DFT results

crystal; symmetry; case; theory; remark; result; measured
AgPt; P-6m2, hexagonal; -; r²SCAN; -; "density ρ 15.66 g cm⁻³; decomposition energy (negative if stable) 11 meV per atom; cohesive energy of the solid 4.35 eV atom⁻¹; DOS at E_F 0.39 per eV per atom"; -
BaMg2Sb2; P-3m1, trigonal; at p = 1.5 GPa; LAK; -; mean atomic volume 32 A^3/atom; BaMg2Sb2 (P-3m1) at ambient pressure: volume = 31.92 Å³/atom (diffraction)
In2Ga3As5; C2; -; PBE; -; "Voigt–Reuss–Hill shear modulus 32.63 GPa; E_Hill 81.71 GPa; ν_VRH 0.252; Vickers hardness H_V from an empirical formula 4.927 GPa; polycrystalline P-wave velocity 4.347 km/s; transverse wave speed c_T in a polycrystalline solid 2.503 km/s"; -
antifluorite Na2Te; -; -; PBEsol; -; "density ρ 3.031 g cm⁻³; nearest-neighbor distance averaged over all atoms 3.137 Å; unit cell dimension a 7.245 Å; mean bond length between the Na site and its 4 nearest neighbours 3.137 Å"; density = 2.9 g/cm³, a = 7.329 Å (antifluorite)
Ca5Hf4O16Sr3; C2, monoclinic; -; r²SCAN; -; "STH binding energy 0.62 eV; depth of the hole polaron level 1.87 eV"; -
RhRu11; Pmm2, orthorhombic; -; LAK; -; average DOS within approximately ±0.4 eV of the Fermi level 0.845 states/eV per atom; -
B3PS2; R3m, rhombohedral; -; a calculation of effective masses (r2SCAN on HSE06's structure, without spin-orbit coupling); or more; largest principal value of the conduction-band effective mass tensor 50 m₀; -
SnSe, doped with 10^17 cm⁻³ Na, grown at 490 °C with anion share 1; -; -; HSE (33% exact exchange) defect energies in mass action; in holes, at the solubility limit; common logarithm of the doping limit per cubic centimetre 19.59; -
Ag3CuF6; P-1, triclinic; -; r2SCAN+rVV10; -; "density ρ 6.41 g cm⁻³; decomposition energy (negative if stable) -12 meV per atom; cohesive energy of the solid 3.35 eV atom⁻¹"; -
MgO4TiZn; Imma, orthorhombic; -; HSE06; -; calculated E_g 4.0 eV; -
SrPd3H; P4mm; -; r²SCAN; -; "density ρ 8.90 g cm⁻³; decomposition energy (negative if stable) 89 meV per atom; cohesive energy of the solid 3.69 eV atom⁻¹; DOS at E_F 0.22 per eV per atom"; -
I6Na2Pt; P-31m, trigonal; -; r2SCAN+rVV10; -; mean atomic volume 35 A^3/atom; -
trigonal F6GeRb2; -; -; HSE06; without LO-TO splitting; highest optical phonon frequency at Γ 605 cm^-1; -
NbSe2; P6_3/mmc, hexagonal; ultrathin sheet, 2-layer; r2SCAN+rVV10; -; energy of cleavage 0.4 J m-2; -
D022 Al3V; -; -; PBEsol; -; ⟨v_F⟩ 2.160 10⁵ m/s; -
Cl6NSc4; Pbam, orthorhombic; -; r2SCAN+rVV10, for the best-conducting or the mean polarisation; -; first plasmon energy E_p (best-conducting or mean polarisation) 1.62 eV; -